Computed values

Within PBEsol, quasi-harmonic to first order, at constant pressure, with the electrons' part, if any, NaCa3SbO6 (space group R-3c) is found to have a heat capacity at constant pressure at 300 K by PBEsol of 228 J/(mol K). Within DFT-PBEsol, rock-salt YSe (space group Fm-3m) is found to have a mean linear thermal expansion coefficient at 300 K of 12.45 10⁻⁶/K, a mean Grüneisen parameter at 300 K of 1.874, a heat capacity at constant pressure at 300 K of 49.46 J/(mol K) and an entropy at 298.15 K of 75.46 J/(mol K). Within r2SCAN+U, harmonic, at constant volume, β-TiLi2O3 (space group #15) is found to have a harmonic heat capacity at 298 K by r2SCAN+U of 111.0 J/(mol K). Experiment gives it a heat capacity of 109.65 J/(mol K) (298 K). Within DFT-PBEsol, SrBaNBr (space group #10) is found to have a mean linear thermal expansion coefficient at 300 K of 16.71 10⁻⁶/K, a mean Grüneisen parameter at 300 K of 1.532, a heat capacity at constant pressure at 300 K of 97.32 J/(mol K) and an entropy at 298.15 K of 161.76 J/(mol K). Within DFT-PBEsol, InI (space group Cmcm) (at 2 GPa) is found to have a lowest optical phonon at the zone centre (negative if imaginary) of 27.18 cm⁻¹, a mean linear thermal expansion coefficient at 300 K of 25.20 10⁻⁶/K, a mean Grüneisen parameter at 300 K of 1.905, a heat capacity at constant pressure at 300 K of 51.54 J/(mol K) and an entropy at 298.15 K of 109.64 J/(mol K). In the lab, InI (Cmcm) at ambient pressure shows a linear thermal expansion coefficient of 72 10⁻⁶/K (along c, 295 K, room-temperature value quoted from Sidorov et al.), a heat capacity of 52.7 J/(mol K) (single crystal, 300 K) and a standard entropy of 130 J/(mol K) (298 K). Ru4Cu3LaO12 (space group #204) (double counting: following, kelvin: 600) was studied in PBEsol+DMFT at 600 K, paramagnetic, where its paramagnet's gap by DMFT equals 0.0 eV, its mass enhancement by DMFT equals 4.8, its electronic heat capacity coefficient γ by DMFT, per formula unit equals 391.0 mJ/(mol K²), its paramagnet's largest lasting local moment along one axis by DMFT equals 2.0 μB and its largest instantaneous local moment along one axis by DMFT equals 2.39 μB. When Ru4Cu3LaO12 (Im-3) is measured, the Sommerfeld coefficient is 137.6 mJ/(mol K²) (at a low temperature, from the specific heat, on a polycrystal). Cu2TiP2 (space group #164) was studied in PET-MAD corrected by r2SCAN, by thermodynamic integration, where its melting point equals 1386 K, its heat of fusion by a potential corrected by DFT equals 85.5 kJ/mol and its change of volume on melting by a potential corrected by DFT equals 3.2 %. InAl2N3 (space group I-4m2) was studied in PET-OMAD-S (machine-learned potential), where its lowest optical phonon at the zone centre (negative if imaginary) equals 153.6 cm⁻¹, its mean linear thermal expansion coefficient at 300 K equals 3.627 10⁻⁶/K, its mean Grüneisen parameter at 300 K equals 0.798, its heat capacity at constant pressure at 300 K equals 102.00 J/(mol K) and its entropy at 298.15 K equals 87.66 J/(mol K). Within PBEsol, harmonic, V2OsSi (space group Ama2) is found to have a ratio of the lowest phonon gap's upper edge to its lower (1 if there is no gap) by PBEsol of 1, a zero-point energy by PBEsol of 47.0 meV per atom, a vibrational entropy at 298 K by PBEsol of 94.8 J/(mol K) and a harmonic heat capacity at 298 K by PBEsol of 87.2 J/(mol K). Cu2IBr (space group #115) was studied in DFT-PBEsol, where its mean linear thermal expansion coefficient at 300 K equals 12.95 10⁻⁶/K, its mean Grüneisen parameter at 300 K equals 1.183, its heat capacity at constant pressure at 300 K equals 98.28 J/(mol K) and its entropy at 298.15 K equals 177.36 J/(mol K). Within PET-OMAD-S (machine-learned potential), Bi2O2S (space group #164) is found to have a lowest optical phonon at the zone centre (negative if imaginary) of 67.54 cm⁻¹, a mean linear thermal expansion coefficient at 300 K of 16.96 10⁻⁶/K, a thermal expansion coefficient across the c axis at 300 K of 19.22 10⁻⁶/K, a thermal expansion coefficient along the c axis at 300 K of 12.44 10⁻⁶/K, a mean Grüneisen parameter at 300 K of 2.478 and a heat capacity at constant pressure at 300 K of 118.25 J/(mol K). Within DFT-PBEsol, CdGeN2 (space group R3m) is found to have an entropy at 298.15 K of 89.20 J/(mol K). CdZn(CO3)2 (space group P-1) was studied in r2SCAN, harmonic, where its ratio of the lowest phonon gap's upper edge to its lower (1 if there is no gap) by r2SCAN equals 1.79, its zero-point energy by r2SCAN equals 101.2 meV per atom and its vibrational entropy at 298 K by r2SCAN equals 179 J/(mol K). Al3GaN4 (space group P-4m2) was studied in DFT-PBEsol, where its lowest optical phonon at the zone centre (negative if imaginary) equals 181.6 cm⁻¹, its mean linear thermal expansion coefficient at 300 K equals 3.280 10⁻⁶/K, its mean Grüneisen parameter at 300 K equals 0.792, its heat capacity at constant pressure at 300 K equals 127.52 J/(mol K) and its entropy at 298.15 K equals 94.64 J/(mol K). Within PET-OMAD-S (machine-learned potential), ScAl2N3 (space group P3m1) is found to have a lowest optical phonon at the zone centre (negative if imaginary) of 128.7 cm⁻¹, a mean linear thermal expansion coefficient at 300 K of 3.484 10⁻⁶/K, a thermal expansion coefficient across the c axis at 300 K of 4.710 10⁻⁶/K, a thermal expansion coefficient along the c axis at 300 K of 1.031 10⁻⁶/K, a mean Grüneisen parameter at 300 K of 0.756 and a heat capacity at constant pressure at 300 K of 100.50 J/(mol K). Within DFT-PBEsol, inverse perovskite PbBa3O (space group #221) is found to have a lowest optical phonon at the zone centre (negative if imaginary) of 40.79 cm⁻¹, a mean linear thermal expansion coefficient at 300 K of 15.85 10⁻⁶/K, a mean Grüneisen parameter at 300 K of 1.506, a heat capacity at constant pressure at 300 K of 123.85 J/(mol K) and an entropy at 298.15 K of 246.40 J/(mol K). Within DFT-PBEsol, defect chalcopyrite Ga2CdSe4 (space group #82) is found to have a lowest optical phonon at the zone centre (negative if imaginary) of 63.58 cm⁻¹, a mean linear thermal expansion coefficient at 300 K of 8.843 10⁻⁶/K, a mean Grüneisen parameter at 300 K of 0.624, a heat capacity at constant pressure at 300 K of 166.67 J/(mol K) and an entropy at 298.15 K of 266.70 J/(mol K). As measured, it has a linear thermal expansion coefficient of 4.9 10⁻⁶/K (along c, 300 to 873 K). NbP (space group #109) was studied in DFT-PBEsol, where its lowest optical phonon at the zone centre (negative if imaginary) equals 187.6 cm⁻¹, its mean linear thermal expansion coefficient at 300 K equals 5.230 10⁻⁶/K, its mean Grüneisen parameter at 300 K equals 1.390, its heat capacity at constant pressure at 300 K equals 42.76 J/(mol K) and its entropy at 298.15 K equals 41.74 J/(mol K). LaAs2 (space group #2) was studied in r2SCAN, harmonic, at constant volume, where its harmonic heat capacity at 298 K by r2SCAN equals 72.0 J/(mol K). Within PBEsol, harmonic, YCaNaF6 (space group #143) is found to have a ratio of the lowest phonon gap's upper edge to its lower (1 if there is no gap) by PBEsol of 1, a zero-point energy by PBEsol of 47.3 meV per atom, a vibrational entropy at 298 K by PBEsol of 211.5 J/(mol K) and a harmonic heat capacity at 298 K by PBEsol of 196.2 J/(mol K). La2Zr2O7 (space group Fd-3m) was studied in PBEsol, quasi-harmonic to first order, at constant pressure, where its heat capacity at constant pressure at 300 K by PBEsol equals 229 J/(mol K). Within PBEsol, quasi-harmonic to first order, at constant pressure, NbIrSn (space group F-43m) is found to have a heat capacity at constant pressure at 300 K by PBEsol of 71.4 J/(mol K). Within r2SCAN+U, harmonic, CoLi2O2F (space group #164) is found to have a ratio of the lowest phonon gap's upper edge to its lower (1 if there is no gap) by r2SCAN+U of 1, a zero-point energy by r2SCAN+U of 74.8 meV per atom and a vibrational entropy at 298 K by r2SCAN+U of 84.0 J/(mol K). Within a learned potential, harmonic, on a structure that the potential relaxed and DFT didn't, LiMnGeF7 (space group Pnn2) is found to have a ratio of the lowest phonon gap's upper edge to its lower (1 if there is no gap) by a learned potential of 1, a zero-point energy by a learned potential of 59.3 meV per atom and a vibrational entropy at 298 K by a learned potential of 214 J/(mol K). NiMgLiH6 (space group #216) (element: H) was studied in PET-MAD, harmonic (on a structure that the potential relaxed and DFT didn't), where its ratio of the lowest phonon gap's upper edge to its lower (1 if there is no gap) by a learned potential equals 1.17, its zero-point energy by a learned potential equals 149.0 meV per atom, its vibrational entropy at 298 K by a learned potential equals 92.7 J/(mol K), its harmonic heat capacity at 298 K by a learned potential equals 104.4 J/(mol K), its mean frequency of H's vibrations by a learned potential equals 1082 cm⁻¹ and its root-mean-square displacement of H along one axis at 298 K by a learned potential equals 0.158 Å. Within DFT-PBEsol, Zn4TeSe3 (space group P-43m) is found to have a mean linear thermal expansion coefficient at 300 K of 7.635 10⁻⁶/K, a mean Grüneisen parameter at 300 K of 0.838, a heat capacity at constant pressure at 300 K of 191.28 J/(mol K), an entropy at 298.15 K of 300.40 J/(mol K) and a birefringence (extraordinary less ordinary index) of 0.000. Within DFT-PBEsol, CaPd2Si2 (space group I4/mmm) is found to have a lowest optical phonon at the zone centre (negative if imaginary) of 118.0 cm⁻¹, a mean linear thermal expansion coefficient at 300 K of 12.07 10⁻⁶/K, a mean Grüneisen parameter at 300 K of 1.860, a heat capacity at constant pressure at 300 K of 118.20 J/(mol K) and an entropy at 298.15 K of 151.60 J/(mol K). InAlAsSb (space group P3m1) was studied in PET-OMAD-S (machine-learned potential), where its lowest optical phonon at the zone centre (negative if imaginary) equals 43.13 cm⁻¹, its mean linear thermal expansion coefficient at 300 K equals 5.994 10⁻⁶/K, its thermal expansion coefficient across the c axis at 300 K equals 6.179 10⁻⁶/K, its thermal expansion coefficient along the c axis at 300 K equals 5.623 10⁻⁶/K, its mean Grüneisen parameter at 300 K equals 0.688 and its heat capacity at constant pressure at 300 K equals 93.48 J/(mol K). NbVN2 (space group P-6m2) was studied in DFT-PBEsol, where its lowest optical phonon at the zone centre (negative if imaginary) equals 254.3 cm⁻¹, its mean linear thermal expansion coefficient at 300 K equals 4.547 10⁻⁶/K, its thermal expansion coefficient across the c axis at 300 K equals 4.952 10⁻⁶/K, its thermal expansion coefficient along the c axis at 300 K equals 3.737 10⁻⁶/K, its mean Grüneisen parameter at 300 K equals 1.512 and its heat capacity at constant pressure at 300 K equals 70.72 J/(mol K). Within DFT-PBEsol, YNaS2 (space group #166) is found to have an entropy at 298.15 K of 121.16 J/(mol K). CaBGeH (space group #156) was studied in DFT-PBEsol, where its lowest optical phonon at the zone centre (negative if imaginary) equals 197.7 cm⁻¹, its mean linear thermal expansion coefficient at 300 K equals 10.23 10⁻⁶/K, its thermal expansion coefficient across the c axis at 300 K equals 8.286 10⁻⁶/K, its thermal expansion coefficient along the c axis at 300 K equals 14.13 10⁻⁶/K, its mean Grüneisen parameter at 300 K equals 1.130 and its heat capacity at constant pressure at 300 K equals 65.92 J/(mol K). Within DFT-PBEsol, hexagonal TiB2 is found to have a mean linear thermal expansion coefficient at 300 K of 4.647 10⁻⁶/K, a mean Grüneisen parameter at 300 K of 1.279, a heat capacity at constant pressure at 300 K of 43.65 J/(mol K) and an entropy at 298.15 K of 26.892 J/(mol K). Experiment gives it a linear thermal expansion coefficient of 8.28 10⁻⁶/K, a heat capacity of 10.58 cal/(mol K) (298 K) and a standard entropy of 28.5 J/(mol K) (hexagonal, 298 K).